{"compound": "monoclinic tantalum nickel silicide (Ta₂NiSi₂)", "space_group": "C2/m", "system": "(100) surface plane, t_film = 8.3 Å", "method": "LDA", "remark": "doubtful: it includes the strain energy of another functional's geometry", "surface formation energy [J/m^2]": 3.20}
{"compound": "rhombohedral MgSiF₆", "space_group": "R3̄", "system": "T = 600 K", "method": "r2SCAN", "3rd-order/2nd-order force ratio in percent for thermal displacements with classical statistics": 19, "percentage of the inverse lifetime of heat-carrying phonons due to four-phonon collisions": 37, "percentage contribution of tunneling to thermal conductivity": 14}
{"compound": "tetragonal copper gallium iodide (CuGaI₄)", "space_group": "I4̄", "method": "r²SCAN+rVV10 and r²SCAN", "remark": "signs depend on the cell's orientation", "piezoelectric stress coefficient e14 [C/m²]": -0.01, "piezoelectric stress coefficient e15 [C/m²]": 0.03, "piezoelectric stress coefficient e31 [C/m²]": 0.01, "piezoelectric stress coefficient e36 [C/m²]": -0.07}
{"compound": "orthorhombic calcium fluoride (CaF₂)", "space_group": "Pnma", "method": "B3PW91", "remark": "doubtful: it includes the strain energy of another functional's geometry", "total energy relative to the CaF₂-type structure [meV atom⁻¹]": 57.03}
{"compound": "trigonal barium ruthenium oxide (Ba₆Ru₃O₁₄)", "space_group": "P3", "system": "(0001) surface plane, O-terminated, with 3 Ba beneath", "method": "r2SCAN", "work function φ [eV]": 2.49}
{"compound": "cubic Ca₃PBr₃", "space_group": "I4₁32", "method": "HSE06", "theoretical lowest direct bandgap [eV]": 2.93, "theoretical band gap including spin-orbit coupling [eV]": 2.88}
{"compound": "SrFeF4", "space_group": "C2/c", "method": "r²SCAN+U", "Pugh ratio (K/G)": 2.55, "longitudinal sound velocity [km s⁻¹]": 5.19, "shear-wave speed c_s [km s⁻¹]": 2.63, "mean sound speed [km s⁻¹]": 2.95, "Debye temperature [K]": 361, "glass limit of κ_lat [W m-1 K-1]": 0.98}
{"compound": "orthorhombic strontium tungsten oxide (Sr₂WO₅)", "space_group": "Cmcm", "method": "r²SCAN + SOC", "r2SCAN gap with SOC [eV]": 3.25, "measured": "Sr2WO5 (Pna21): band gap = 4.0 eV (powder, UV-vis diffuse reflectance)"}
{"compound": "amorphous Ta50Ba30Al20 oxide", "method": "r²SCAN+rVV10", "remark": "a learned potential made the glass; this method failed its lab check; its conductivities tend to be low", "AF thermal conductivity at 100 K [W m-1 K-1]": 0.301, "AF thermal conductivity at 150 K [W m-1 K-1]": 0.389, "AF thermal conductivity at 200 K [W m-1 K-1]": 0.453, "AF thermal conductivity at 250 K [W m-1 K-1]": 0.501, "AF thermal conductivity at 400 K [W m-1 K-1]": 0.583, "AF thermal conductivity at 500 K [W m-1 K-1]": 0.611}
{"compound": "tetragonal ordered Mg₀.₂₅Cd₀.₅Hg₀.₂₅Te", "space_group": "I4̄2m", "method": "r2SCAN", "cell volume per atom [Å^3/atom]": 34.9}
{"compound": "Sc2FePt9", "space_group": "P4/mmm", "method": "r2SCAN", "G-modulus [GPa]": 97.5, "modulus of elasticity in tension [GPa]": 256, "transverse contraction ratio": 0.31, "crystal density [g/cm3]": 17.1, "B [GPa]": 228, "universal elastic anisotropy (A_U)": 0.34}
{"compound": "CrB-type ScSi", "method": "LAK", "enthalpy of formation [eV per atom]": -0.78}
{"compound": "La5YN5", "space_group": "C2/m", "method": "r2SCAN", "electronic density of states at the Fermi level N(E_F) [per eV per atom]": 0.32}
{"compound": "Ag5Zn6", "space_group": "Immm", "method": "r2SCAN", "ε_2^inter(3 eV)": 7.1, "ε_2^inter(5 eV)": 3.4}
{"compound": "trigonal sodium cobalt iron fluoride (NaCoFeF₆)", "space_group": "P3̄1c", "method": "r²SCAN+U", "Néel temperature [K]": 5.9, "T_ord (mean field) [K]": 10, "Curie-Weiss temperature θ_CW [K]": 7.7, "magnon band width [meV]": 2.8, "maximum magnon propagation speed [km s⁻¹]": 0.12, "lowest magnon velocity [km s⁻¹]": 0.07}
{"compound": "orthorhombic yttrium molybdenum oxide (YMoO₃)", "space_group": "Pnma", "method": "r²SCAN+U+rVV10", "B_0 [GPa]": 190}
{"compound": "tetragonal rubidium thallium chloride (Rb₂TlCl₅)", "space_group": "I4mm", "method": "PBEsol", "theoretical energy gap [eV]": 2.07}
{"compound": "hexagonal lutetium iron antimonide (Lu₆FeSb₂)", "space_group": "P6̄2m", "method": "r2SCAN", "fractional change in magnetic moment per fractional change in volume": 1.21, "B [GPa]": 68.7}
{"compound": "D03 YMg₃", "space_group": "Fm3̄m", "method": "r2SCAN", "nearest-neighbour spacing d(Mg–Mg) [angstrom]": 3.17, "Y–Mg nearest-neighbor distance [angstrom]": 3.17}
{"compound": "rhombohedral intermetallic MgAg₁₂In₆", "space_group": "R3̄", "method": "r2SCAN", "electronic density of states at the Fermi level N(E_F) [per eV per atom]": 0.32}
{"compound": "tetragonal intermetallic CaSc₁₆Al₄₇", "space_group": "I4/mmm", "method": "r2SCAN", "B_0 [GPa]": 90}
{"compound": "tetragonal intermetallic NiCu₃", "space_group": "I4/mmm", "method": "r2SCAN", "ε_2^inter(0.5 eV)": 87, "ε_2^inter(0.75 eV)": 67, "ε_2^inter(1 eV)": 48, "ε_2^inter(1.25 eV)": 32, "ε_2^inter(1.5 eV)": 24, "ε_2^inter(2 eV)": 18}
{"compound": "monoclinic lithium ruthenium oxide (LiRuO₃)", "space_group": "C2/m", "method": "SCAN+rVV10", "enthalpy of formation [eV per atom]": -1.47}
{"compound": "tetragonal Li₄OI₂", "space_group": "I4/mmm", "method": "SevenNet-0 (machine-learned potential)", "lowest zone-center optical phonon frequency (negative if imaginary) [cm-1]": 50.68}
{"compound": "NiSO4·H2O", "space_group": "C2/c", "method": "r²SCAN+rVV10", "enthalpy of formation [eV per atom]": -1.37}
{"compound": "TaNiIrAl", "space_group": "F-43m", "system": "193Ir Mössbauer spectrum", "method": "r2SCAN", "isomer shift (IS) at the Ir site relative to Ir metal [mm/s]": 1.49, "nuclear quadrupole splitting of Ir [mm/s]": 0.00}
{"compound": "ZrRu2Sb", "space_group": "P4/mmm", "method": "PBEsol", "remark": "without LO-TO splitting", "highest phonon wavenumber at q = 0 (without LO–TO splitting) [cm-1]": 215}
{"compound": "tetragonal beryllium cadmium tin phosphide (BeCdSn₂P₄)", "space_group": "I4̄", "method": "a model fitted to full electron-phonon transport (PBEsol, on bands fitted to HSE06's, with spin-orbit coupling)", "p-type PF_max (averaged over directions, model fitted to full electron-phonon matrix elements) [μW/(cm K²)]": 23}
{"compound": "Zn8SeTe7", "space_group": "Pmm2", "system": "+1.2% shear strain between [100] and [001]", "method": "Stillinger-Weber (force field)", "E_strain [meV atom⁻¹]": 0.326, "tangential stress [GPa]": 0.314}
{"compound": "orthorhombic gallium aluminum selenide (GaAlSe₃)", "space_group": "Cmc2₁", "system": "ε_biax = +2.4% in the (010) plane, all other strains zero", "method": "r²SCAN+D3(BJ)", "theoretical E_g (direct) [eV]": 2.003}
{"compound": "tetragonal hafnium copper germanide (Hf₄CuGe)", "space_group": "I422", "method": "r2SCAN", "cell volume per atom [Å^3/atom]": 18.9}
{"compound": "interface between Pd (111) and C (001) (diamond type)", "method": "r²SCAN+rVV10 with HSE06 band edges", "electron injection barrier [eV]": 4.34}